Computed values

| Compound | Space group | System | lab value | Method | Remark | Result |
|---|---|---|---|---|---|---|
| O4PbSn | Cmmm | - | - | HSE06 | - | formation enthalpy -1.20 eV atom⁻¹ |
| Cu3S3Tb | R-3 | - | - | r²SCAN | - | bulk modulus B 85 GPa |
| H9RaRe | P6_3/mmc | - | - | r²SCAN | - | formation enthalpy -0.33 eV atom⁻¹ |
| Cl6CsMoTl | P312 | - | - | r2SCAN+U+rVV10 | - | net magnetic moment μ 0.00 μB/atom |
| HfRuPtAl | I-4m2 | - | - | r²SCAN | - | reflection dip wavelength λ_dip 440 nm; reflectivity at the dip 43 % |
| NpRb3S8Sc3 | R-3m | - | - | r2SCAN+rVV10 | - | average atomic basin volume of rubidium from Bader analysis 27.2 Å³; average atomic basin volume of scandium from Bader analysis 10.3 Å³; average atomic basin volume of neptunium from Bader analysis 18.7 Å³; average atomic basin volume of sulfur from Bader analysis 31.3 Å³ |
| Br4OTlU | C2/m | - | - | r2SCAN+rVV10 | - | energy above hull (E_hull) 0.0 meV per atom; cohesive energy 4.22 eV atom⁻¹; density 6.20 g/cm3; formation enthalpy with spin-orbit coupling -1.768 eV atom⁻¹ |
| BaNiSr | C2/m | - | - | r2SCAN+rVV10 | - | density 3.94 g/cm3 |
| ScTe4 | P4/mcc | - | - | r2SCAN+rVV10 | - | modulus of elasticity in shear 21 GPa; Young's modulus 51 GPa |
| Zr6AuTe2 | P-62m | - | - | r²SCAN | - | real part of the dielectric constant at a wavelength of 633 nm 0.27; ε2 at 633 nm 21 |
| I3Zr | Pmmn | - | I3Zr (P63/mcm): volume = 37.78 Å³/atom (diffraction) | rev-vdW-DF2 | - | atomic volume 37.2 Å³/atom |
| Nb3TaTe4Ti4 | I4mm | - | - | TM | - | electronic density of states near the Fermi level (within about 0.4 eV) 0.738 states/eV per atom |
| Au2CuF6 | C2/c | - | - | r²SCAN | - | energy above hull (E_hull) 76 meV per atom; cohesive energy 3.02 eV atom⁻¹; density 7.20 g/cm3; formation enthalpy with spin-orbit coupling -1.255 eV atom⁻¹ |
| C17H15BrO3 | P-1 | - | - | r2SCAN+rVV10 | - | electron effective mass me* at 5° to [110] 19 m_0; electron effective mass me* at 13° to [10−1] 24 m_0; electron effective mass me* at 19° to [1−11] 41 m_0 |
| CoSiZn | P2_1/m | - | - | SevenNet-0 (machine-learned potential) | - | bulk modulus B 112 GPa |
| chalcopyrite AgGaSe2 | - | Se_Ga center | - | r2SCAN with HSE06 band edges | - | unpaired-spin count for q = +1 0.00; unpaired-spin count for q = 0 1; unpaired-spin count for q = -1 0.00 |
| Y2RuZn4 | P4/nmm | - | - | r²SCAN | metallic, and in good metals electrons carry most of the heat | K/μ 1.82; longitudinal speed of sound 4.90 km/s; transverse speed of sound 2.76 km/s; mean sound velocity vm 3.07 km/s; Debye temperature 349 K; κ_min 0.84 W/(m·K) |
| AlBaPd2 | R-3m | - | - | r²SCAN | - | resistivity–mean free path product along the worst axis 36.3 ×10⁻¹⁶ Ω m² |
| Ag2BaGeSSe3 | P1 | - | - | HSE06 with spin–orbit coupling | - | σ/τ (undoped, best-conducting axis, 600 K) 7e-05 ×10¹⁸ per Ω m s; σ/τ (undoped, best-conducting axis, 900 K) 0.0050 ×10¹⁸ per Ω m s; second-largest principal value of intrinsic σ/τ at 600 K 6.1e-05 ×10¹⁸ per Ω m s; second-largest principal value of intrinsic σ/τ at 900 K 0.0043 ×10¹⁸ per Ω m s; σ/τ (no doping, third principal direction, T = 600 K) 4.6e-05 ×10¹⁸ per Ω m s; σ/τ (no doping, third principal direction, T = 900 K) 0.0032 ×10¹⁸ per Ω m s |
| CuRhSc2 | Fm-3m | - | - | r²SCAN | metallic, and in good metals electrons carry most of the heat | K/μ 2.84; longitudinal speed of sound 5.29 km/s; transverse speed of sound 2.59 km/s; mean sound velocity vm 2.91 km/s; Debye temperature 338 K; κ_min 0.89 W/(m·K) |
| FeGe2O4 | Imma | - | - | r2SCAN+U | - | net magnetic moment μ 0.00 μB/atom |
| NdCr19O48 | R3 | - | - | r2SCAN+U | - | formation enthalpy -1.89 eV atom⁻¹ |
| Na(110)/N-terminated Ta2N(−12−11) interface | - | - | - | r2SCAN+rVV10 | - | W_sep 1.07 J m⁻²; work of adhesion (capped at twice the metal surface energy) 0.53 J m⁻²; Young's contact angle 0 degrees; interfacial separation 1.73 angstrom |
| CsLiThTe3 | Cmcm | - | - | r2SCAN+rVV10 | - | occupied Te 5s band centre relative to the VBM -9.66 eV; per-atom electron population of the occupied Te(5p) states 4.7; occupied Te 5p band centre relative to the VBM -1.17 eV |